Mn2Sb2O7 [Fd-3m] was studied in r2SCAN+U, where its single-crystal elastic constant C11 equals 308 GPa, its single-crystal elastic constant C12 equals 107 GPa and its single-crystal elastic constant C44 equals 95.1 GPa.

CoAs2 [P21/c] was studied in r²SCAN, where its single-crystal elastic constant C46 equals -29.7 GPa.

MnInAlS4 [No. 74] was studied in r²SCAN, where its single-crystal elastic constant C44 equals 50.4 GPa, its single-crystal elastic constant C55 equals 46.2 GPa and its single-crystal elastic constant C66 equals 25.5 GPa.

Within r²SCAN, Y2Ni3Zn [No. 194] is found to have a single-crystal elastic constant C11 of 186 GPa, a single-crystal elastic constant C12 of 53.4 GPa, a single-crystal elastic constant C13 of 85.6 GPa, a single-crystal elastic constant C33 of 187 GPa and a single-crystal elastic constant C44 of 34.0 GPa.

lanthanum diphosphide (LaP2) [No. 14] was studied in r²SCAN, where its single-crystal elastic constant C44 equals 46.2 GPa, its single-crystal elastic constant C55 equals 53.2 GPa, its single-crystal elastic constant C66 equals 44.8 GPa, its single-crystal elastic constant C15 equals -0.7 GPa, its single-crystal elastic constant C25 equals -9.4 GPa and its single-crystal elastic constant C35 equals 16.8 GPa.

Y4BiAs2Se [No. 10] was studied in r2SCAN+rVV10, where its single-crystal elastic constant C44 equals 64.4 GPa, its single-crystal elastic constant C55 equals 64.9 GPa, its single-crystal elastic constant C66 equals 52.6 GPa, its single-crystal elastic constant C15 equals -21.2 GPa, its single-crystal elastic constant C25 equals 19.9 GPa and its single-crystal elastic constant C35 equals 0.7 GPa.

Within r²SCAN, CaTe3O8 [No. 15] is found to have a single-crystal elastic constant C46 of -0.7 GPa.

La4FeZn [C2/c] was studied in r²SCAN, where its single-crystal elastic constant C11 equals 59.5 GPa, its single-crystal elastic constant C12 equals 22.0 GPa, its single-crystal elastic constant C13 equals 23.9 GPa, its single-crystal elastic constant C22 equals 52.7 GPa, its single-crystal elastic constant C23 equals 16.0 GPa and its single-crystal elastic constant C33 equals 40.9 GPa.

Within r2SCAN+U, Ni2Mn3Fe(PO4)6 [No. 1] is found to have a single-crystal elastic constant C44 of 63.0 GPa, a single-crystal elastic constant C55 of 43.2 GPa, a single-crystal elastic constant C66 of 45.4 GPa, a single-crystal elastic constant C14 of 7.2 GPa, a single-crystal elastic constant C15 of -17.0 GPa and a single-crystal elastic constant C16 of 10.5 GPa.

BaY2NiO5 [No. 71] was studied in r2SCAN+U, where its single-crystal elastic constant C44 equals 60.5 GPa, its single-crystal elastic constant C55 equals 103 GPa and its single-crystal elastic constant C66 equals 46.2 GPa.

Within r2SCAN+rVV10, BaSr2In2As4 [No. 12] is found to have a single-crystal elastic constant C46 of -3.7 GPa.

cubic antiperovskite Ca3GeO [Pm-3m] was studied in r²SCAN, where its single-crystal elastic constant C11 equals 141 GPa, its single-crystal elastic constant C12 equals 26.6 GPa and its single-crystal elastic constant C44 equals 54.7 GPa.

TlCr4VS8 [No. 8] was studied in r²SCAN, where its single-crystal elastic constant C46 equals 9.8 GPa.

ordered CaGa1.5Al0.5 [No. 8] was studied in r²SCAN, where its single-crystal elastic constant C46 equals 3.0 GPa.

Within r²SCAN, SrHo2O4 [No. 62] is found to have a single-crystal elastic constant C11 of 180 GPa, a single-crystal elastic constant C12 of 75.7 GPa, a single-crystal elastic constant C13 of 64.5 GPa, a single-crystal elastic constant C22 of 292 GPa, a single-crystal elastic constant C23 of 92.1 GPa and a single-crystal elastic constant C33 of 238 GPa.

BiCrSe3 [No. 11] was studied in r2SCAN+rVV10, where its single-crystal elastic constant C46 equals 0.6 GPa.

ordered Cs0.5Li0.5Cl [No. 15] was studied in r2SCAN+rVV10, where its single-crystal elastic constant C11 equals 36.0 GPa, its single-crystal elastic constant C12 equals 8.3 GPa, its single-crystal elastic constant C13 equals 13.0 GPa, its single-crystal elastic constant C22 equals 25.1 GPa, its single-crystal elastic constant C23 equals 10.0 GPa and its single-crystal elastic constant C33 equals 38.6 GPa.

Within r²SCAN, K3Na2LiTeO6 [No. 9] is found to have a single-crystal elastic constant C44 of 18.4 GPa, a single-crystal elastic constant C55 of 53.6 GPa, a single-crystal elastic constant C66 of 27.0 GPa, a single-crystal elastic constant C15 of 6.1 GPa, a single-crystal elastic constant C25 of 0.0 GPa and a single-crystal elastic constant C35 of 1.4 GPa.

NiIr2 [No. 12] was studied in r²SCAN, where its single-crystal elastic constant C11 equals 482 GPa, its single-crystal elastic constant C12 equals 209 GPa, its single-crystal elastic constant C13 equals 244 GPa, its single-crystal elastic constant C22 equals 534 GPa, its single-crystal elastic constant C23 equals 189 GPa and its single-crystal elastic constant C33 equals 463 GPa.

Cs4FeSbCl12 [No. 123] was studied in r2SCAN+U+rVV10, where its single-crystal elastic constant C11 equals 28.3 GPa, its single-crystal elastic constant C12 equals 6.8 GPa, its single-crystal elastic constant C13 equals 10.6 GPa, its single-crystal elastic constant C33 equals 20.3 GPa, its single-crystal elastic constant C44 equals 10.0 GPa and its single-crystal elastic constant C66 equals 6.4 GPa.

Within r²SCAN, 10M martensite Ni2MnGa [No. 12] is found to have a single-crystal elastic constant C11 of 304 GPa, a single-crystal elastic constant C12 of 118 GPa, a single-crystal elastic constant C13 of 84.9 GPa, a single-crystal elastic constant C22 of 225 GPa, a single-crystal elastic constant C23 of 147 GPa and a single-crystal elastic constant C33 of 283 GPa.

IrAsTe [No. 198] was studied in r²SCAN, where its single-crystal elastic constant C11 equals 326 GPa, its single-crystal elastic constant C12 equals 65.4 GPa and its single-crystal elastic constant C44 equals 86.7 GPa.

Within r²SCAN, CaAl2SiO6 [No. 1] is found to have a single-crystal elastic constant C45 of 3.1 GPa, a single-crystal elastic constant C46 of 22.9 GPa and a single-crystal elastic constant C56 of -6.9 GPa.

Within r2SCAN+U, rock-salt MnO [Fm-3m] is found to have a single-crystal elastic constant C11 of 236 GPa, a single-crystal elastic constant C12 of 124 GPa and a single-crystal elastic constant C44 of 77.8 GPa. Measurements on it find a C11 of 226.4 GPa (manganosite, single crystal, 298 K), a C12 of 120 GPa and a C44 of 79 GPa.